| Element | Ionization potential (eV) |
|---|---|
| lanthanum (La) | 5.58 |
| cerium (Ce) | 5.54 |
| praseodymium (Pr) | 5.47 |
| neodymium (Nd) | 5.53 |
| promethium (Pm) | 5.58 |
| samarium (Sm) | 5.64 |
| europium (Eu) | 5.67 |
| gadolinium (Gd) | 6.15 |
| terbium (Tb) | 5.86 |
| dysprosium (Dy) | 5.94 |